Calculations on NbNiSn [F-43m] with r2SCAN yield a net spin moment of 0.00 Bohr magnetons per atom.

Calculations on Eu3OSi [Pnma] with PBE yield a mass density of 7.03 g/cc, a decomposition energy ΔE_d (compound minus competing phases) of -13 meV per atom, an energy of cohesion of 4.11 eV/atom and a DOS at the Fermi level of 0.42 per eV per atom.

Calculations on an isolated sheet of S2Se4Sn3 [C2/m] (thickness of 2 layers) with r²SCAN+D3(BJ) yield an energy of cleavage of 0.30 J/m^2.

Calculations on AlAs with GFN1-xTB (tight binding) yield an atomic volume of 21.7 Å3/atom. Measurements on it find a volume of 22.67 Å³/atom (diffraction).

Calculations on cubic NZr (-2% (001) biaxial strain) with CHGNet 0.3.0 (machine-learned potential) yield a lowest ω_opt(Γ) (< 0 if imaginary) of 226.2 1/cm.

Calculations on Ge2LiMnO6 [C2/c] with r²SCAN+U yield a mass density of 4.69 g/cc and a decomposition energy ΔE_d (compound minus competing phases) of 22 meV per atom.

Calculations on c-AsB (uniaxial strain ∥ [110]: -0.75%) with GFN1-xTB (tight binding) yield an energy relative to the unstrained structure of 0.732 meV per atom and an applied uniaxial stress (σ > 0 for tension) of -2.409 GPa.

Calculations on Mg2MnO3 [P2/c] (double counting: following, kelvin: 600) with PBEsol+DMFT at 600 K, paramagnetic yield a DMFT band gap in the paramagnetic phase of 4.5 eV, a maximum persistent local magnetic moment along one axis in the paramagnetic state (DMFT) of 4.8 μB and a largest single-axis instantaneous local moment from dynamical mean-field theory of 4.86 μB.

With r2SCAN, we obtain for Co3CuO12Os4 [Im-3] a largest local moment of 1.95 μB, a magnetization of 0.00 T and an absolute value of the spin polarization at E_F of 85 %.

With r2SCAN, we obtain for WTiC [I-4m2] an elastic constant C33 of 296.4 GPa, an elastic constant C44 of 98.61 GPa, a Poisson's ratio (Voigt–Reuss–Hill average) of 0.299, a v_L (polycrystal) of 5.909 km s⁻¹, a transverse wave speed c_T in a polycrystalline solid of 3.167 km s⁻¹ and an elastic Debye temperature θ_D of 449.5 K.

Calculations on BeO4S [I-4] (-2.4% (001) biaxial strain) with PBEsol yield a G_H of 34.94 GPa, a Young's modulus (Voigt–Reuss–Hill average) of 79.13 GPa, an elastic constant C11 of 83.20 GPa, an elastic constant C12 of -18.61 GPa and an elastic constant C13 of 30.04 GPa.

With r²SCAN+rVV10, we obtain for Al2SeS2 [Cc] a mass density of 2.92 g/cc, a decomposition energy ΔE_d (compound minus competing phases) of 19 meV per atom and an energy of cohesion of 4.42 eV/atom.

Calculations on Hf2PdZr [P4/mmm] with r2SCAN yield an atomic volume of 20.2 Å3/atom.

Calculations on InGa5B2O12 [Pmn21] with r2SCAN yield an E_f of -2.16 eV/atom.

Calculations on CdPbSe3Sn [P3m1] with LDA (remark: doubtful: it includes the strain energy of another functional's geometry) yield an E_f of -0.46 eV/atom.

With PBE, we obtain for B10Gd3V2 [P6/mmm] an atomic volume of 10.3 Å3/atom.

With r2SCAN, we obtain for HfLu2O5 [Cc] a bulk modulus of 168 GPa.

With r²SCAN+rVV10, we obtain for Br2V [Pnn2] a net spin moment of 0.00 Bohr magnetons per atom.

With PBEsol, we obtain for CuAu-ordered GaP0.5As0.5 a transverse wave speed c_T in a polycrystalline solid of 3.166 km s⁻¹ and an elastic Debye temperature θ_D of 377.0 K.

With MACE-MPA-0 (machine-learned potential), we obtain for AlN3ScY [P3m1] an elastic constant C44 of 111.6 GPa, a Poisson's ratio (Voigt–Reuss–Hill average) of 0.252, a v_L (polycrystal) of 8.172 km s⁻¹, a transverse wave speed c_T in a polycrystalline solid of 4.706 km s⁻¹ and an elastic Debye temperature θ_D of 688.2 K.

With PBE+D4, we obtain for Cu7NaO4 [C2/m] (remark: doubtful: it includes the strain energy of another functional's geometry) an E_f of -0.42 eV/atom.

With EAM (force field), we obtain for AlCuTi2 [P4/mmm] a lowest ω_opt(Γ) (< 0 if imaginary) of 138.9 1/cm.

Calculations on Ti2FeRu5B2 [P4/mbm] with r2SCAN yield a net spin moment of 0.00 Bohr magnetons per atom.

With r²SCAN+rVV10, we obtain for KNi4Sb2 [R-3m] a mass density of 6.56 g/cc, a decomposition energy ΔE_d (compound minus competing phases) of 8 meV per atom, an energy of cohesion of 3.97 eV/atom and a DOS at the Fermi level of 0.64 per eV per atom.

Calculations on rock-salt CsF [Fm-3m] (at 1 GPa) with PBE yield an atomic volume of 27.3 Å3/atom. In the lab, CsF (Fm-3m) at ambient pressure shows a volume of 27.11 Å³/atom (diffraction).

With PBE, we obtain for Pb3Sr5 [I4/mmm] a bulk modulus of 21 GPa.

With PBE, we obtain for Tl2ZnI4 [P21] a calculated smallest direct band-gap energy E_g,dir of 3.10 eV.

Calculations on BaS4SnSr2 [P4/mmm] with r2SCAN yield a mass density of 4.09 g/cc, a decomposition energy ΔE_d (compound minus competing phases) of 83 meV per atom and an energy of cohesion of 4.49 eV/atom.

With HSE06, we obtain for Cl2O3Pd4 [I-4m2] a calculated smallest direct band-gap energy E_g,dir of 1.41 eV.

Calculations on Cu2Ge2Sr [I4/mmm] with r2SCAN yield an E_f of -0.40 eV/atom.

Calculations on Rh2Te [Pnma] with r2SCAN yield an E_f of -0.18 eV/atom.

Calculations on Be3HgTe4 [P-43m] with WC (remark: doubtful: it includes the strain energy of another functional's geometry) yield a formation energy referenced to the F-43m phases of HgTe and BeTe of 57.59 meV per atom.